Calculated properties

| compound | space group | case | experiment | method | remark | result |
|---|---|---|---|---|---|---|
| orthorhombic BaGd2ZnO5 | Pnma, #62 | - | static permittivity = 17.2 (ceramic, at 9.8 GHz) | revPBE | - | static dielectric constant κ 30.3 |
| PdHg | P213 | - | PdHg (P4/mmm): volume = 16.95 Å³/atom (diffraction) | r2SCAN | - | volume 18.1 Å³ per atom |
| rhombohedral Ra4CeMn3O12 | R-3m, #166 | - | - | r2SCAN+U | - | theoretical smallest direct band-gap energy E_g,dir 2.39 eV; bandgap calculated with spin–orbit coupling (SOC) 2.31 eV |
| tetragonal Tl4NpO5 | I4/m, #87 | - | - | HSE06 | - | theoretical smallest direct band-gap energy E_g,dir 2.48 eV; bandgap calculated with spin–orbit coupling (SOC) 2.05 eV |
| P63/mmc ZrNi3(10-10) on R-3m SrCN2(01-12) | - | - | - | r2SCAN+rVV10 with HSE06 band edges | this method failed a lab check: a barrier's change between two metals on one substrate | electron Schottky barrier 1.76 eV; hole Schottky barrier 2.65 eV |
| Y2Pd9Sb | P4/mmm | - | - | r2SCAN | - | bulk elastic modulus 146 GPa |
| Rb4N2Cl3 | C2/c | - | - | HSE06 | - | largest sphere-integrated N moment magnitude 0.15 Bohr magnetons |
| rhombohedral ScSbO3 | R3m, #160 | - | - | HSE06 | - | electronic contribution to the dielectric constant 4.09; optical refractive index 2.02; linear birefringence 0.098; normal-incidence reflectance below the band gap 0.114; clamped-ion polarisability 8.96 Å³ per formula unit |
| monoclinic Zr2IrSi | P21/m, #11 | - | - | r2SCAN | - | plasma frequency ω_p 3.75 eV; Fermi velocity v_F (rms) 3.41 ×10⁵ m/s; resistivity–mean free path product (ρλ) 13.6 ×10⁻¹⁶ Ω m²; ω_p,min 2.77 eV; maximum plasma frequency 4.32 eV; ρλ product along the best axis 10.4 ×10⁻¹⁶ Ω m² |
| triclinic V3Mo(PO4)6 | P1, #1 | - | - | r2SCAN+U shifted to the HSE06 gap | - | theoretical absorption onset relative to the band gap 0.07 eV; direct absorption edge (α = 10 μm⁻¹) 2.33 eV; direct optical absorption coefficient α at λ = 589 nm 1.4 per μm; ideal PCE at 0.5 μm absorber thickness (direct transitions only) 18.8 % |
| manganite (MnO(OH)) | - | at 600 K | - | r2SCAN+U | - | median heat-carrier MFP 17 nm; median phonon group velocity (heat-carrying modes) 3.9 km/s; median τ of heat-carrying phonons 3.9 ps |
| cubic Fe11Si5 | Pm-3m, #221 | - | - | r2SCAN+DMFT at 600 K with a fixed double counting | - | relative change in resistivity for a tenfold reduction in the assumed scattering rate 5 %; DMFT power factor in the paramagnetic state at 600 K 2.3 μW/(cm K²); paramagnetic DMFT electronic thermal conductivity at 600 K 6.4 W/m·K |
| orthorhombic YPdZn4 | Cmcm, #63 | - | - | r2SCAN | - | volume 17.3 Å³ per atom |
| CaPt2ZnSi | P4/nmm | - | - | PBEsol | - | lowest optical phonon frequency at Γ (imaginary shown as negative) 56.60 cm-1 |
| monoclinic ordered Ba0.5Sr0.25Ca0.25Se | P2/m, #10 | (10-1) facet, BaCaSe2 termination above Se, from the bulk band edges | - | HSE06 | - | surface EA 2.33 eV |
| Ba2ScGaS5 | Cmc21 | - | - | r2SCAN and r2SCAN+rVV10 | signs depend on the cell's orientation | linear electrooptic coefficient r42 (ionic term) -0.93 pm/V; linear electrooptic coefficient r23 (ionic term) -0.89 pm/V; linear electrooptic coefficient r13 (ionic term) 0.45 pm/V; linear electrooptic coefficient r33 (ionic term) -0.70 pm/V; linear electrooptic coefficient r51 (ionic term) 0.11 pm/V |